intermetallic ReAl2 (#194) by PET-OMat-S (machine-learned potential) → Hill shear modulus 56.04 GPa, Young's modulus E in the Hill approximation 146.7 GPa, C11 141.1 GPa, C12 101.7 GPa, C13 128.8 GPa, C33 212.6 GPa
yttrium magnesium hydride (Y2MgH3) (#129) by r2SCAN meta-GGA → cell volume per atom 15.4 Å^3/atom
rocksalt strontium monoselenide, under biaxial strain of -3.6% in the (001) plane by DFT (PBEsol) → cell volume per atom 28.0 Å^3/atom [experiment: unstrained SrSe (Fm-3m): volume = 30.23 Å³/atom (diffraction)]
RbO3I (#160) by DFT (PBEsol) → wavenumber of the lowest-lying optical phonon at the Brillouin zone centre (negative if imaginary) 81.05 cm⁻¹
bismuth indium selenide (BiInSe3) (#160), atomically thin sheet, 1-layer-thick film by MACE-MPA-0+D3(BJ) (machine-learned potential) → energy of cleavage 0.37 J/m²
MgHg (Pm-3m) by DFT-LDA → cell volume per atom 19.6 Å^3/atom [experiment: volume = 20.35 Å³/atom (diffraction)]
HfMoSi (P3m1) by DFT-LDA → formation enthalpy -0.12 eV atom⁻¹
Ni2AsPo2 (P63/mmc) by r²SCAN+rVV10 → mass density 9.51 g cm⁻³, cohesive energy (E_coh) 3.71 eV atom⁻¹, electronic DOS g(EF) 0.57 per eV per atom